At the r2SCAN level, BaMgP2Zn [No. 62] shows a theoretical density of 4.25 g/cm³, an E_hull (compound itself excluded from the hull) of 40 meV per atom and a cohesive energy per atom of 3.35 eV per atom.
According to r2SCAN, La2Pd5Zn [I4mm] has an occupation n_3d per Zn atom of 10 and a centroid of the occupied Zn 3d PDOS (EF = 0) of -7.46 eV.
At the r2SCAN level, Ir2Rh9Zn [No. 123] shows a mean atomic volume of 14 Å3/atom.
According to r2SCAN, Mg3Zn4 [No. 176] has an occupation n_3d per Zn atom of 10 and a centroid of the occupied Zn 3d PDOS (EF = 0) of -7.80 eV.
According to r2SCAN+rVV10, IrSeTe2Y4 [No. 10] has an EFG tensor eigenvalue Vzz for Se of -2.99 ×10²¹ V/m² and a quadrupole asymmetry parameter for selenium of 0.01.
According to r2SCAN+rVV10 shifted to the HSE06 gap, C6H3F3 [C2/c] has a direct-transition absorption onset at α = 1 × 10⁴ cm⁻¹ of 5.63 eV, a calculated onset–gap separation (E_onset − E_gap) of 0.09 eV, a direct-transition absorption onset at α = 10 × 10⁴ cm⁻¹ of 5.77 eV, a direct absorption coefficient at 589 nm of 0.00 per μm and an ideal solar cell efficiency for a 0.5 μm thick absorber with direct absorption only of 0.0 %.
At the HSE06 + spin-orbit coupling level, holes in AlAsSZn [No. 160] shows a maximum S²σ/τ at 300 K of 6.4 ×10¹⁰ W/(m K² s), a maximum S²σ/τ at 600 K of 21 ×10¹⁰ W/(m K² s) and a maximum S²σ/τ at 900 K of 39 ×10¹⁰ W/(m K² s).
At the r2SCAN+U level, CuF4Sr [No. 36] shows an absolute value of eQV_zz/h at the copper nucleus of 124 MHz and a highest Cu NQR frequency of 69.9 MHz.
According to r2SCAN, CoNi3 [No. 194] has a maximum on-site magnetic moment of 2.08 Bohr magnetons, a volume magnetization μ0M of 1.15 T, an absolute spin polarisation at the Fermi level of 78 % and a lowest energy among non-FM spin configurations, referenced to FM of 70 meV per magnetic atom. Measurements on CoNi3 (alloy, Fm-3m) find an ordered moment of 1.9 μB (for Co, neutron diffuse scattering). Measurements on CoNi3 (Fm-3m) find a saturation moment per atom of 0.9 μB (extrapolated to 0 K and infinite field, magnetic induction).
At the r2SCAN level, CuOTeY [No. 129] shows a calculated minimum direct band gap of 2.244 eV.
According to r2SCAN, Ce2MoN6W [No. 14] has a plasma energy ħω_p of 2.80 eV, an rms band velocity at the Fermi level of 2.60 ×10⁵ m/s, a figure of merit ρ0λ of 18.0 ×10⁻¹⁶ Ω m², a lowest Drude plasma frequency of 2.61 eV, a maximum plasma frequency of 2.92 eV and a ρλ product along the best axis of 17.0 ×10⁻¹⁶ Ω m².
At the r2SCAN level, AuMg2Sc [No. 216] shows a colour parameter L* of 71, a CIELAB a* of 5, a colour coordinate b* of 5 and a C*ab of 7.